Calculated properties

Q: What does r2SCAN+rVV10 give for BaBiTeS2 in P21/m?
A: The theoretical density is 6.02 g cm⁻³, the energy relative to the most stable decomposition products is 39 meV/atom, the cohesive energy is 3.85 eV/atom and the D(E_F) is 0.19 per eV per atom.

Q: What does DFT-r2SCAN give for Ca3ScAs3 in R3c?
A: The theoretical density is 3.88 g cm⁻³, the energy relative to the most stable decomposition products is -3 meV/atom and the cohesive energy is 4.14 eV/atom.

Task: estimate the DFT-r2SCAN result for Ta2ReRu in Fm-3m.
Answer: theoretical density 16.91 g cm⁻³, cohesive energy 7.88 eV/atom and D(E_F) 0.64 per eV per atom

Q: What does r2SCAN+rVV10 give for ThCH in P-3m1?
A: The theoretical density is 9.03 g cm⁻³, the energy relative to the most stable decomposition products is 231 meV/atom, the cohesive energy is 5.79 eV/atom and the D(E_F) is 0.42 per eV per atom.

Q: What does DFT-PBE give for CaYb2Ga2H2 in I4/mmm?
A: The theoretical density is 6.66 g cm⁻³, the cohesive energy is 2.68 eV/atom and the D(E_F) is 0.66 per eV per atom.

Q: What does DFT-PBEsol give for NiGaGe in F-43m?
A: The theoretical density is 7.51 g cm⁻³ and the D(E_F) is 0.33 per eV per atom.

Q: What does DFT-r2SCAN give for RhBiAs in P21/c?
A: The theoretical density is 10.20 g cm⁻³, the energy relative to the most stable decomposition products is -19 meV/atom, the cohesive energy is 3.94 eV/atom and the D(E_F) is 0.06 per eV per atom.

Task: estimate the DFT-r2SCAN result for K2Pt in I4/mcm.
Answer: theoretical density 4.77 g cm⁻³, cohesive energy 2.47 eV/atom and D(E_F) 0.419 per eV per atom

Q: What does r2SCAN+rVV10 give for Li5NBr2 in Immm?
A: The theoretical density is 2.56 g cm⁻³, the energy relative to the most stable decomposition products is -12 meV/atom and the cohesive energy is 3.10 eV/atom.

Task: estimate the DFT-r2SCAN result for cubic Laves phase SrRh2.
Answer: theoretical density 8.569 g cm⁻³, average distance from each atom to its closest neighbor 2.876 Å, lattice parameter a 7.691 Å and Rh-site bond length averaged over the 6 nearest neighbours 2.719 Å
As measured, it has a density of 8.605 g/cm³ (Cu2Mg type (C15)) and a = 7.721 Å (powder).

Task: estimate the DFT-r2SCAN result for CrPtSb in F-43m.
Answer: theoretical density 10.28 g cm⁻³, energy relative to the most stable decomposition products 84 meV/atom and cohesive energy 4.24 eV/atom

Q: What does DFT-PBE give for lead diiodide (PbI2) in P31c?
A: The theoretical density is 5.34 g cm⁻³, the energy relative to the most stable decomposition products is 36 meV/atom and the cohesive energy is 2.49 eV/atom.
As measured, PbI2 (P-3m1) has a cohesive energy of 139.7 kcal/mol. As measured, PbI2 (hexagonal, P-3m1) has a density of 6160 kg/m³ (298 K).

Task: estimate the DFT-PBEsol result for MoSiC2 in P-4m2.
Answer: theoretical density 5.296 g cm⁻³, average distance from each atom to its closest neighbor 1.934 Å, lattice parameter a 3.118 Å, unit-cell parameter c 4.776 Å and Mo-site bond length averaged over the 4 nearest neighbours 2.027 Å

Q: What does DFT-r2SCAN give for NaSrCu2P2 in P-6m2?
A: The theoretical density is 4.19 g cm⁻³, the energy relative to the most stable decomposition products is 38 meV/atom, the cohesive energy is 3.55 eV/atom and the D(E_F) is 0.23 per eV per atom.

Q: What does DFT-r2SCAN give for HfTi3C4 in Cmmm?
A: The theoretical density is 7.14 g cm⁻³, the energy relative to the most stable decomposition products is 42 meV/atom, the cohesive energy is 7.32 eV/atom and the D(E_F) is 0.13 per eV per atom.

Q: What does DFT-r2SCAN give for Hf4IrPt3Si4 in Pm (NM calculation)?
A: The theoretical density is 13.95 g cm⁻³, the cohesive energy is 6.85 eV/atom and the D(E_F) is 0.373 per eV per atom.